Calculated properties

r2SCAN with HSE06 band edges gives interstitial H in Ba3V2O8 (R-3m) (remark: further charges may be stable) a unpaired electrons (charge +1) of 0.00, a unpaired electrons (charge 0) of 1 and a unpaired electrons (charge -1) of 0.00.
r2SCAN+rVV10 gives monolayer GaTe on Pt(100) a unrelaxed work of separation of 1.56 J/m², a spacing of 2.31 Å, a work function of the contact of 5.82 eV and a change of vacuum level on adding the sheet of -1.35 eV.
r2SCAN+rVV10 predicts that ZrSn2SSe5 (P3m1) (on the lattice of TiSn2SSe5) has a mean distance to the nearest neighbour of 2.659 Å and a mean distance from the Zr site to its 6 nearest neighbours of 2.675 Å.
r2SCAN predicts that the (0 0 1) Fe2Pd7 surface (C2/m, No. 12) has a surface energy of 1.5 J/m2.
HSE06 gives the Ca 2p3/2 core level of fersmite (CaNb2O6) a binding energy from the valence band top of 342.24 eV.
r2SCAN + SOC gives n-type carriers in MgCdSn2P4 (I-4, No. 82) a Seebeck coefficient at 300 K (doping 1e+18 per cm³) of -236 μV/K, a Seebeck coefficient at 300 K (doping 1e+19 per cm³) of -85 μV/K and a Seebeck coefficient at 300 K (doping 1e+20 per cm³) of -50 μV/K.
r2SCAN predicts that V36Rh17SiC18 (P-6m2, No. 187) has a shear modulus of 110 GPa and a Young's modulus of 290 GPa.
r2SCAN+U gives Ba2Mn2AlF11 (P32) a distance to the next valence band of its spin of 0.00 eV and a distance to the valence top of the other spin of 0.26 eV.
HISS predicts that a substitutional Co impurity at the Ni site (Co_Ni) in MoNi2Cu (P4/mmm, No. 123) (1 in 16) has a density of states within about 0.4 eV of the Fermi level of 0.431 states/eV per atom.
r2SCAN gives hcp Dy (P63/mmc) a volume of 32 Å³/atom. Experimentally, it has a volume of 31.53 Å³/atom (49 K, diffraction).
r2SCAN predicts that Ca2HgTe4O10Cl2 (P-1, No. 2) has an electrons per atom (filled shells, Cl 3p) of 5.7, a band centre from the valence band top (filled shells, Cl 3p) of -1.36 eV, an electrons per atom (filled shells, O 2p) of 5.1 and a band centre from the valence band top (filled shells, O 2p) of -2.56 eV.
r2SCAN gives Nb2Mn3Ge (R-3m, No. 166) a density of states within about 0.4 eV of the Fermi level of 0.796 states/eV per atom, a spin polarisation near the Fermi level of 3.56 % and a largest spin moment on one atom of 2.178 μB.
r2SCAN+rVV10 with HSE06 band edges predicts that Al on Sb's site in rhombohedral SbI3 (R-3) (remark: further charges may be stable) has a zero phonon line (hole capture at charge -1) of 2.33 eV, a relaxation energy (hole capture at charge -1) of 0.54 eV, a mean phonon energy (hole capture at charge -1) of 14 meV, a lower bound on the Huang Rhys factor (hole capture at charge -1) of 39.7, a classical barrier to nonradiative capture (hole capture at charge -1) of 1.49 eV and an emission peak if radiative (hole capture at charge -1) of 1.79 eV.
r2SCAN predicts that BaPd4In4 (I4/m, No. 87) has a width of hyperbolic range of 0.00 eV and a mean interband ε2 from 800 to 2500 nm of 28.
r2SCAN+rVV10 predicts that Hf3Zr3O10Se2 (Pc) has a density of 8.39 g/cm³, an energy above competing phases of 30 meV/atom and a cohesive energy of 7.43 eV/atom.
r2SCAN gives Mg3Pt5B (P-62m, No. 189) a shear modulus of 52 GPa and a Young's modulus of 140 GPa.
r2SCANh gives CuVO4 (C2/c, No. 15) a formation energy of -1.6 eV/atom.
r2SCAN gives LuNbB4 (P6/mmm) a states at the Fermi level of 0.15 per eV per atom.
PBEsol gives K2NaIrH6 (Fm-3m, No. 225) a lowest optical phonon at the zone centre (negative if imaginary) of 123.3 cm⁻¹, a mean electronic relative permittivity of 3.539, a long-wavelength refractive index (mean over directions) of 1.881 and a birefringence (extraordinary less ordinary index) of 0.000.
r2SCAN predicts that BaSr2Cu (Pnna, No. 52) has a nearest neighbours (Sr–Cu) of 3.09 Å and a nearest neighbours (Ba–Cu) of 3.18 Å.
PBEsol gives In3TePS (P3m1) (remark: without LO-TO splitting) a highest zone-center phonon frequency of 195 cm-1.
r2SCAN + SOC gives holes in Ba(OH)Cl (Pnma) a Seebeck coefficient at 900 K (doping 1e+18 per cm³) of 850 μV/K, a Seebeck coefficient at 900 K (doping 1e+19 per cm³) of 652 μV/K, a Seebeck coefficient at 900 K (doping 1e+20 per cm³) of 454 μV/K and a Seebeck coefficient at 900 K (doping 1e+21 per cm³) of 256 μV/K.
r2SCAN predicts that MgCoB4 (Pbam, No. 55) has an interband ε2 (3 eV) of 13 and an interband ε2 (5 eV) of 8.6.
r2SCAN+rVV10 predicts that Cs2TlScBr6 (R-3) has a mean electron effective mass of 3.30 m_e.
r2SCAN+rVV10 gives WSeS (P-6m2, No. 187) an electron mass (in the ab plane) of 0.29 m_e.
r2SCAN+rVV10 predicts that amorphous Nb58Si35Ti7 oxide (remark: a learned potential made the glass) has a Cahill-Pohl minimum thermal conductivity at 300 K of 0.83 W/(m K), a Cahill-Pohl minimum thermal conductivity at high temperature of 0.90 W/(m K), a longitudinal speed of sound of 4.55 km/s and a transverse speed of sound of 2.68 km/s.
r2SCAN+U+rVV10 gives Cu4PtO5 (Cccm, No. 66) a formation energy of -0.8 eV/atom.
r2SCAN+D4 predicts that defect chalcopyrite HgGa2Se4 (I-4, No. 82) has a formation energy of -0.6 eV/atom.
r2SCAN+rVV10 with HSE06 band edges gives orthorhombic ZrPtGe(100) on top of cubic lithium fluoride (100) (remark: this method failed a lab check: a barrier's change between two metals on one substrate) an electron barrier of 4.48 eV and a hole barrier of 7.37 eV.
r2SCAN gives the (1 1 0) Au8Ge surface (I4/mmm, No. 139) (6.2 Å film) a mean distance to the nearest neighbour of 2.858 Å, a distance between the film's outermost nuclei of 4.107 Å and a shortest distance between two atoms of 2.844 Å.
r2SCAN gives Zr4Ni (C2/m) a states at the Fermi level per eV per atom of its element (Zr 4d) of 0.98 and a states at the Fermi level per eV per atom of its element (Ni 3d) of 0.63.
PBEsol predicts that In4GaAs2Sb3 (Imm2) (remark: without LO-TO splitting) has a highest zone-center phonon frequency of 214 cm-1.